DFT results

r2SCAN+U predicts that NaGdTi2O6 (Pmc2_1, #26) has a bulk modulus of 163 GPa.
r²SCAN predicts that EuGe(BO3)2 (R-3, #148) has an energy above hull of 46 meV/atom, a cohesive energy of 6.10 eV/atom and a density of 5.26 g/cm³.
HSE06 gives Ca4HoO(BO3)3 (Cm) (remark: 4f levels left out) a calculated least direct gap of 6.24 eV.
HSE06 gives a neutral sulfur-on-platinum antisite defect (SPt) (next to 5 Se and 1 Te) in Pt4SSe4Te3 (Cm, #8) (24-atom supercell, elemental reference states) (remark: doubtful: it includes the strain energy of another functional's geometry) a defect formation energy of 2.94 eV.
r²SCAN gives SmTiO3Cl (C2/m) an isochoric specific heat at 298 K of 0.426 J/(g K).
r²SCAN predicts that the (0 1 1) HgGaAlSiAs4 surface (P222, #16) has a surface energy of 0.62 J/m2.
r²SCAN gives NaLiTiS3 (P2_1/m, #11) an electrons per atom (filled shells, Ti 3d) of 2.6, an electrons per atom (filled shells, S 3p) of 4.9 and a band centre from the valence band top (filled shells, S 3p) of -2.23 eV.
Experiment gives KLiCrO4 (Pna21) a volume of 15.01 Å³/atom (diffraction). r²SCAN gives KLiCrO4 (I-4, #82) a volume of 17.5 Å³/atom.
r²SCAN predicts that spinel MnCr2S4 (Fd-3m) has an energy of formation of -1.11 eV/atom.
r2SCAN+rVV10 predicts that K3PaSn2Te6 (C2/m, #12) has an electrons per atom (filled shells, K 3p) of 6.0, a band centre from the valence band top (filled shells, K 3p) of -14.12 eV, an electrons per atom (filled shells, Pa 6d) of 2.9, an electrons per atom (filled shells, Pa 5f) of 1.7, a band centre from the valence band top (filled shells, Pa 5f) of -1.07 eV and an electrons per atom (filled shells, Sn 5s) of 1.9.
r2SCAN+rVV10 with HSE06 band edges gives a vertical PtSe2/W0.75Mo0.25S2 heterostructure of monolayers (remark: this method failed a lab check: barrier for holes) a hole barrier from the lower sheet into the upper of -0.080 eV.
r²SCAN gives alpha-Ga4GeO8 (C2/m, #12) a net moment of 0.00 μB/atom.
PBEsol + spin-orbit coupling gives Ba2PdPtIn4 (Amm2, #38) a resistivity at 300 K (a) of 29 μΩ cm, a resistivity at 300 K (b) of 30 μΩ cm and a resistivity at 300 K (c) of 28 μΩ cm.
r2SCAN with HSE06 band edges predicts that interstitial Bi in AgBi3O2(PO4)2 (P1) (in equilibrium with the phases into which the crystal would decompose) (remark: further charges may be stable) has a formation energy with Fermi level at valence band top (charge +1) of 2.78 eV.
r²SCAN predicts that MoPd2Au (R-3m, #166) has a reflectance (450 nm) of 61 %, a reflectance (550 nm) of 61 %, a reflectance (633 nm) of 64 % and a reflectance (650 nm) of 65 %.
r²SCAN gives Ga2Al (C2/m, #12) a mean interband ε2 from 800 to 2500 nm of 68.
r²SCAN predicts that the neutral europium vacancy (VEu) in EuPdCd (Pnma, #62) (Eu-rich chemical potentials) has a unrelaxed formation energy of 2.83 eV and a change of net moment of -7.3 μB.
PBEsol predicts that CaMgSe2 (R3m, #160) has a lowest optical phonon at the zone centre (negative if imaginary) of 103.4 cm⁻¹, a mean electronic relative permittivity of 6.338, a long-wavelength refractive index (mean over directions) of 2.518 and a birefringence (extraordinary less ordinary index) of 0.098.
r²SCAN predicts that Li4FeNbPo2O12 (P1, #1) has an electrons per atom (filled shells, Fe 3d) of 5.7, a band centre from the valence band top (filled shells, Fe 3d) of -4.06 eV, an electrons per atom (filled shells, Nb 4d) of 2.5, a band centre from the valence band top (filled shells, Nb 4d) of -4.21 eV, an electrons per atom (filled shells, Po 6p) of 1.3 and a band centre from the valence band top (filled shells, Po 6p) of -5.41 eV.
PBEsol predicts that BaMn2P2O (P4/mmm) has a net moment of 0.00 μB/atom.
PBEsol predicts that CdZnOS (P4/nmm) has a density of 5.756 g/cm³, a mean distance to the nearest neighbour of 2.289 Å, a lattice constant a of 3.812 Å, a lattice constant c of 8.969 Å and a mean distance from the Zn site to its 4 nearest neighbours of 1.988 Å.
r²SCAN gives Zr4N (Cmce, #64) a thermal pressure at 300 K (a) of 2.1 MPa/K, a thermal pressure at 300 K (b) of 1.4 MPa/K and a thermal pressure at 300 K (c) of 1.8 MPa/K.
r²SCAN predicts that Sc5Ga4Al (P4/mmm) (remark: metallic, and in good metals electrons carry most of the heat) has a bulk over shear modulus of 2.26, a longitudinal sound speed of 5.29 km/s, a transverse sound speed of 2.79 km/s, a mean sound speed of 3.12 km/s, a Debye temperature of 350 K and a minimum lattice thermal conductivity of 0.86 W/(m K).
r²SCAN gives YGeF7 (P21/c) (at 300 K) a frequency below which heat is carried in 100 nm grains (50%) of 59 cm-1 and a frequency below which heat is carried in 100 nm grains (90%) of 199 cm-1.
r2SCAN+rVV10 gives Ca2InBr5 (Cmcm, #63) an energy above hull of 31 meV/atom, a cohesive energy of 3.69 eV/atom and a density of 3.75 g/cm³.
When In2O3 (Ia-3) is measured, the highest zone-centre phonon is 636 cm⁻¹ (at 10 K, by Raman spectroscopy, on a single crystal). r²SCAN predicts that indium sesquioxide (In2O3) (Pnma, #62) (remark: has imaginary modes; without LO-TO splitting) has a top optical phonon of 620 cm-1.
r2SCAN+rVV10 gives Tl2BaTe2 (R-3m, #166) (temperature: 300) a lattice thermal conductivity in its best direction at 300 K by the Boltzmann equation in r2SCAN of 1.18 W/(m K), a mean lattice thermal conductivity with one isotope of each element at 300 K by the Boltzmann equation in r2SCAN of 1.13 W/(m K), a share of the heat-carrying phonons' scattering that is by four-phonon collisions at 300 K by the Boltzmann equation in r2SCAN of 13.0 %, a free path beyond which half of the heat is carried at 300 K by the Boltzmann equation in r2SCAN of 8.9 nm, a lattice thermal conductivity along a at 300 K by the Boltzmann equation in r2SCAN of 1.18 W/(m K) and a lattice thermal conductivity along b at 300 K by the Boltzmann equation in r2SCAN of 1.18 W/(m K).
r²SCAN gives CaY2ZrO6 (R3, #146) a refractive indices for light polarised (across c) of 1.985 and a refractive indices for light polarised (along c) of 1.930.
MACE-MPA-0 (machine-learned potential) gives Ca2Zr2N5 (P4/mmm, #123) an energy of formation of -0.77 eV/atom.
r2SCAN + spin-orbit coupling gives electrons in YGaF6 (Fm-3m) a highest power factor over relaxation time (300 K) of 3.3 ×10¹⁰ W/(m K² s), a highest power factor over relaxation time (600 K) of 9.0 ×10¹⁰ W/(m K² s) and a highest power factor over relaxation time (900 K) of 16 ×10¹⁰ W/(m K² s).
r²SCAN predicts that Li3OsO4 (P2/c, #13) has a mean Bader basin volume (Li) of 2.9 Å³, a mean Bader basin volume (Os) of 10.8 Å³ and a mean Bader basin volume (O) of 13.2 Å³.
r2SCAN shifted to the HSE06 gap gives Li2MnH5 (Pmn21) a refractive index at 589 nm (along a) of 2.16, a refractive index at 589 nm (along b) of 3.07 and a refractive index at 589 nm (along c) of 2.78.